Simulation summary

trigonal Cs2I6LiRu (P-3m1)
functional: r2SCAN+rVV10
convex hull distance ΔE_hull: 2 meV per atom
cohesive energy Ec: 2.91 eV/atom
ρ: 5.00 g/cc
ΔHf (incl. SOC): -1.039 eV/atom

a-Ge–As–P–Se (11 at.% Ge, 9 at.% As, 12 at.% P and 68 at.% Se)
functional: DFT-r2SCAN
remark: a learned potential made the glass
static k value: 10.343

Mo0.5W0.5S2 on HfSe2
functional: r2SCAN+rVV10 with HSE06 band edges
remark: this method failed a lab check: barrier for holes
valence band step from Mo0.5W0.5S2 to HfSe2: 0.182 eV

tetragonal AuBiF6 (P4_12_12)
functional: DFT-r2SCAN
m*_DOS (electrons): 17 mₑ
Nc at 300 K: 1.7e+21 per cm³
energy separation between the two lowest conduction bands: 0.00 eV
mh*: 0.87 mₑ
density of states effective mass of holes: 1.1 mₑ
hole effective density of states (Nv) at 300 K: 2.9e+19 per cm³

LiMgAuSn (F-43m), holes
functional: HSE06 + SOC
max. power factor/τ (T = 300 K): 0.0058 ×10¹⁰ W/(m K² s)
max. power factor/τ (T = 600 K): 0.099 ×10¹⁰ W/(m K² s)
max. power factor/τ (T = 900 K): 0.51 ×10¹⁰ W/(m K² s)

orthorhombic BiLuO3 (Pnma), free carriers (electrons)
functional: r2SCAN + SOC
thermopower at 900 K for a doping level of 1e+18 cm⁻³: -774 μV/K
thermopower at 900 K for a doping level of 1e+19 cm⁻³: -576 μV/K
thermopower at 900 K for a doping level of 1e+20 cm⁻³: -378 μV/K
thermopower at 900 K for a doping level of 1e+21 cm⁻³: -183 μV/K

monoclinic Ce3N2Te2 (C2/m)
functional: DFT-r2SCAN
occupation n_5d per Ce atom: 1.7
occupied Ce 5d band center relative to the Fermi level: -3.18 eV
occupation n_4f per Ce atom: 1.1
occupied Ce 4f band center relative to the Fermi level: -0.78 eV
occupation n_2p per N atom: 3.8
occupied N 2p band center relative to the Fermi level: -2.81 eV

tetragonal Cd3Mg2Se6Zn (P-4m2)
functional: DFT-r2SCAN
ρ: 4.761 g/cc
mean nearest-neighbour distance: 2.570 Å
lattice parameter a: 4.232 Å
lattice parameter c: 18.01 Å
⟨d⟩ from the Se site to its 4 NNs: 2.596 Å

cubic CaK4O12Pu3 (Im-3m)
functional: DFT-r2SCAN
m*_DOS (electrons): 9.6 mₑ
Nc at 300 K: 7.5e+20 per cm³
CB1–CB2 separation within the CBM spin channel: 0.00 eV
energy distance to the bottom of the conduction band of opposite spin: 1.06 eV
mh*: 1.3 mₑ
density of states effective mass of holes: 1.2 mₑ

alpha-PbO2-type germanium dioxide (Pbcn), chlorine-for-oxygen substitution (Cl_{O}), in the growth regime where the defect forms most readily
functional: r2SCAN with HSE06 band edges
remark: further charges may be stable
formation energy (charge 0, Fermi level at VBM): 4.81 eV

tetragonal Hg3PbTe4 (I-42m)
functional: SCAN+rVV10
E_f: -0.1 eV/atom

SrS(100)/FeAs2(101) interface
functional: r2SCAN+rVV10 with HSE06 band edges
valence band step from FeAs2 to SrS: -1.29 eV
conduction band step from FeAs2 to SrS: 0.802 eV

tetragonal HgSnTe4Tl2 (I-42m), holes in the valence band
functional: r2SCAN + SOC
remark: The undoped crystal's own electrons and holes change the coefficient by 10 μV/K or more up to 10¹⁸ per cm³ at 300 K, up to 10¹⁹ at 600 K and up to 10²⁰ at 900 K, and the second set's often at heavier doping and lower temperature too. Those values, of which some even have their sign reversed, hang on the gap, and on giving electrons and holes the same relaxation time. r2SCAN usually makes a gap too narrow. HSE06 gives these bands a gap of 0.38 eV
thermopower at 900 K for a doping level of 1e+18 cm⁻³: -138 μV/K
thermopower at 900 K for a doping level of 1e+19 cm⁻³: -83 μV/K
thermopower at 900 K for a doping level of 1e+20 cm⁻³: 149 μV/K
thermopower at 900 K for a doping level of 1e+21 cm⁻³: 94 μV/K

SrCoAl2 (Cmcm)
functional: DFT-r2SCAN
occupation n_3d per Co atom: 8.1
occupied Co 3d band center relative to the Fermi level: -1.41 eV
occupation n_3p per Al atom: 2.5
occupied Al 3p band center relative to the Fermi level: -2.60 eV

a-SrTiO (atomic ratio Sr:Ti:O = 20:20:60), strontium-site vacancy (V_{Sr}), Δμ_Sr = 0 (fcc Sr), εF = ε_VBM, site-averaged
functional: DFT-r2SCAN
remark: the same calculation in HSE06 failed its lab check; a learned potential made the glass
ΔEf (charge state 0): 8.16 eV
ΔEf (charge state -1): 9.17 eV
ΔEf (charge state -2): 9.80 eV

monoclinic yttrium disilicate (Y2Si2O7) (P2_1/m), free carriers (electrons)
functional: r2SCAN + SOC
thermopower at 300 K for a doping level of 1e+18 cm⁻³: -442 μV/K
thermopower at 300 K for a doping level of 1e+19 cm⁻³: -248 μV/K
thermopower at 300 K for a doping level of 1e+20 cm⁻³: -90 μV/K
thermopower at 300 K for a doping level of 1e+21 cm⁻³: -28 μV/K

orthorhombic Ge4La3Ni2Pt2 (Immm), neutral germanium-site vacancy (V_{Ge}), 4i site at (0, 0, 0.45), Ge-rich conditions
functional: DFT-r2SCAN
E_f: 2.0 eV

triclinic Fe2LuO4 (P1)
functional: r2SCAN+U
net magnetic moment μ: 0.0 μ_B/atom
measured: Fe2LuO4 (charge-ordered layered rhombohedral-derived, R-3m): saturation moment per atom = 0.4143 μB (magnetisation)

orthorhombic Al3Cu2NiSc2Ti (Amm2)
functional: DFT-r2SCAN
stiffness coefficient c11: 122 GPa
stiffness coefficient c12: 111 GPa
stiffness coefficient c13: 106 GPa
stiffness coefficient c22: 192 GPa
stiffness coefficient c23: 57.1 GPa
stiffness coefficient c33: 208 GPa

hexagonal zirconium disulfide (ZrS2) (P6_3mc), phosphorus-for-sulfur substitution (P_{S}), 2b site (1/3, 2/3, 0.38), under the growth conditions most favorable for the defect
functional: r2SCAN+rVV10 with HSE06 band edges
formation energy (charge +1, Fermi level at VBM): 1.70 eV
formation energy (charge 0, Fermi level at VBM): 2.07 eV
formation energy (charge -1, Fermi level at VBM): 2.69 eV

a-Nd2O3/3C-SiC interface
functional: DFT-r2SCAN
remark: a learned potential made the glass; this method failed its lab check
volumetric mass density of the gate dielectric: 6.466 g/cc
relative permittivity of the insulating film at optical frequencies: 4.085

hexagonal Hg2Th (P6_3/mmc)
functional: PBEsol + SOC
plasma frequency along the a axis: 2.1 eV
c-axis plasma frequency: 1.7 eV

orthorhombic Li4Sc3Si4 (Immm), in the Sc3Cu4Si4 lattice
functional: DFT-r2SCAN
mean nearest-neighbour distance: 2.499 Å
⟨d⟩ from the Li site to its 5 NNs: 2.418 Å

orthorhombic BeCdHgSe3 (Imm2)
functional: DFT-HSE06
V/N: 25 A^3/atom

triclinic Cu2O9Pb8 (P1)
functional: r2SCAN+U
K0: 20 GPa

tetragonal O4PtSr3 (I4/mmm)
functional: MACE-MPA-0 (machine-learned potential)
minimum optical phonon frequency ω_min at the Γ point (imaginary modes negative): -53.98 cm^-1

trigonal BrClGePr2 (P3m1)
functional: r2SCAN+rVV10
NN Pr–Cl separation: 2.92 Å
NN Pr–Ge separation: 3.00 Å
NN Pr–Br separation: 3.07 Å

Ta3AlC2 (P63/mmc), +0.5% uniaxial strain along [1-100]
functional: DFT-r2SCAN
minimum optical phonon frequency ω_min at the Γ point (imaginary modes negative): 50.05 cm^-1

monoclinic boron diselenide (BSe2) (P2_1/c)
functional: r2SCAN+rVV10
V/N: 24 A^3/atom

BaSi2-type barium digermanide, germanium-site vacancy (V_{Ge}), 4c lattice site at (0.42, 0.25, 0.59) in reduced coordinates
functional: r2SCAN with HSE06 band edges
unpaired electron count at charge +2: 0.00
unpaired electron count at charge +1: 1
unpaired electron count at charge 0: 2

FeAuF6 (R-3)
functional: DFT-HSE06
minimum optical phonon frequency ω_min at the Γ point (imaginary modes negative): 86.36 cm^-1

La2Ni3PtGe4 (P-4m2)
functional: DFT-r2SCAN
occupation n_5d per La atom: 2.3
occupied La 5d band center relative to the Fermi level: -2.85 eV
occupation n_4f per La atom: 0.2
occupied La 4f band center relative to the Fermi level: -1.98 eV
occupation n_3d per Ni atom: 8.8
occupied Ni 3d band center relative to the Fermi level: -2.12 eV